{"formula": "Cl1 Nb1 O4", "sg": "Cm, no. 8", "xc": "r2SCAN+rVV10", "V/N [Å3/atom]": 14.9}
{"formula": "In3 Y5", "sg": "P6₃/mcm, no. 193", "xc": "r²SCAN", "V/N [Å3/atom]": 29.4}
{"formula": "Tl2O", "sg": "Fm-3m", "measured": "Tl2O (R-3m): volume = 22.51 Å³/atom (diffraction)", "xc": "PBE", "V/N [Å3/atom]": 24.1}
{"formula": "K2 S1", "sg": "Fm3̄m, no. 225", "measured": "volume = 33.65 Å³/atom (diffraction)", "xc": "PET-OMat-S (machine-learned potential)", "V/N [Å3/atom]": 34.7}
{"formula": "rock-salt ScSe", "sg": "Fm-3m", "measured": "volume = 20.09 Å³/atom (diffraction)", "xc": "PBEsol", "V/N [Å3/atom]": 19.7}
{"formula": "Br1 Hf1 I1 Se1", "sg": "Pnma, no. 62", "xc": "r2SCAN+rVV10", "V/N [Å3/atom]": 31.8}
{"formula": "defect chalcopyrite CdAl2Te4", "sg": "I-4", "xc": "r²SCAN", "V/N [Å3/atom]": 33.1}
{"formula": "As1 Na1 Zn1", "sg": "P4/nmm, no. 129", "xc": "r²SCAN", "V/N [Å3/atom]": 20.2}
{"formula": "Li1 Pt1", "sg": "P6̄m2, no. 187", "measured": "volume = 13.62 Å³/atom (diffraction)", "xc": "PBE", "V/N [Å3/atom]": 13.9}
{"formula": "Fe1 N2 Re1", "sg": "P6₃/mmc, no. 194", "xc": "r²SCAN", "V/N [Å3/atom]": 9.9}
{"formula": "Cl1 P8", "sg": "C2/m, no. 12", "xc": "r2SCAN+rVV10", "V/N [Å3/atom]": 20.6}
{"formula": "B20 PtAl", "sg": "P2₁3, no. 198", "case": "at a pressure of 1.5 GPa", "xc": "PBEsol", "V/N [Å3/atom]": 14.3}